Formula & Space group & Theory & Remark & Result \\
\hline
CoInSn & F-43m & r2SCAN & - & reflectance (450 nm) 59 %; reflectance (550 nm) 52 %; reflectance (633 nm) 54 %; reflectance (650 nm) 55 % \\
C20H10O4 & P-1 & r2SCAN+rVV10 shifted to the HSE06 gap & - & refractive index at long wavelengths 1.93; electronic permittivity 3.72; refractive index at 589 nm 2.08; birefringence at long wavelengths 0.256; birefringence at 589 nm 0.317; onset of direct absorption at 1 per μm 2.79 eV \\
Rb2YPuS4 & P2/m & r2SCAN+rVV10 & - & electrons per atom (filled shells, Rb 4p) 6.0; band centre from the valence band top (filled shells, Rb 4p) -11.57 eV; electrons per atom (filled shells, Y 4d) 1.7; electrons per atom (filled shells, Pu 6d) 2.0; electrons per atom (filled shells, Pu 5f) 5.3; band centre from the valence band top (filled shells, Pu 5f) -0.72 eV \\
AgCrZrS4 & Imma & r2SCAN & - & percent change of axes for 1 percent of volume (a) 0.35; percent change of axes for 1 percent of volume (b) 0.22; percent change of axes for 1 percent of volume (c) 0.43 \\
CsPb2PuO6 & R3 & r2SCAN+U & - & electrons per atom (filled shells, Pu 6d) 1.7; band centre from the valence band top (filled shells, Pu 6d) -3.67 eV; electrons per atom (filled shells, Pu 5f) 4.7; band centre from the valence band top (filled shells, Pu 5f) -2.13 eV; electrons per atom (filled shells, O 2p) 4.6; band centre from the valence band top (filled shells, O 2p) -2.21 eV \\
RbMgBO3 & P2_13 & a hybrid's calculation of manganese's light (HSE06 ΔSCF on r2SCAN+U's structure, scaled to measurement) & - & energy of Mn²⁺'s emission 2.01 eV \\
chalcopyrite GaAs0.5P0.5 & - & r2SCAN & - & Frohlich coupling (hole) 0.19; Frohlich coupling (electron) 0.086 \\
SrMgCu2Zn2 & P-3m1 & r2SCAN & without LO-TO splitting & top optical phonon 258 cm-1 \\
TiSe & Pnma & r2SCAN & - & net moment 0.00 μB/atom \\
cubic YPd3(111) on top of hexagonal Li3As(0001) & - & r2SCAN+rVV10 & this method failed a lab check: work of separation & work of separation 1.19 J/m² \\
Nb2Cu3Zn & P6_3/mmc & r2SCAN & - & field gradient Vzz (Nb) 1.33 ×10²¹ V/m²; field gradient's asymmetry (Nb) 0.00; quadrupole coupling size (Nb) 10.3 MHz; highest NQR line (Nb) 1.72 MHz; field gradient Vzz (Cu) 1.44 ×10²¹ V/m²; field gradient's asymmetry (Cu) 0.81 \\
CsIn2NpBr6 & R3 & r2SCAN+U & - & net moment 0.40 μB/atom \\